Calculated properties

* cristobalite-type BAsO₄, at 9 GPa: DFT-PBEsol elastic Debye temperature 503.0 K
* SnSi₃O₈ (Immm, no. 71): PET-OMAD-S (machine-learned potential) elastic Debye temperature 858.0 K
* HfSnC₂ (P-4m2, no. 115): DFT-PBEsol elastic Debye temperature 320.3 K
* In (I4/mmm), at 2 GPa: DFT-PBEsol elastic Debye temperature 120.4 K; vs experiment: In (I4/mmm) at ambient pressure: Debye temperature = 108 K (compiled low-temperature limit)
* SrCd₂P₂ (C2/m, no. 12): DFT-PBEsol elastic Debye temperature 306.6 K
* RuCuAl₂ (P4/mmm, no. 123): DFT-PBEsol elastic Debye temperature 510.2 K
* CaI₂ (Pnnm, no. 58): DFT-PBEsol elastic Debye temperature 140.0 K
* stishovite (SiO₂) (P4₂/mnm, no. 136), at 16 GPa: DFT-PBEsol elastic Debye temperature 1206 K; vs experiment: SiO2 (stishovite, P42/mnm) at ambient pressure: Debye temperature = 1217 K (from elastic constants, from room-temperature mean sound velocity)
* Cd4SeS3 (P-43m): Stillinger-Weber (force field) elastic Debye temperature 309.0 K
* omega-phase Ti: AM05 elastic Debye temperature 478.5 K; vs experiment: Ti (phase not stated): Debye temperature = 420 K (mostly from low-temperature calorimetry)
* KYS₂ (R-3m, no. 166): DFT-PBEsol elastic Debye temperature 347.4 K
* Na₂IF (P4/mmm, no. 123): DFT-PBEsol elastic Debye temperature 215.1 K
* rhombohedral GeTe: DFT-PBEsol elastic Debye temperature 253.2 K; vs experiment: Debye temperature = 166 K (calorimetric, low-temperature limit)
* TaRhCoAl (P4mm, no. 99): DFT-PBEsol elastic Debye temperature 422.8 K
* TiS (P4/nmm): DFT-PBEsol elastic Debye temperature 461.1 K
* TaW2 (I4/mmm): DFT-PBEsol elastic Debye temperature 344.8 K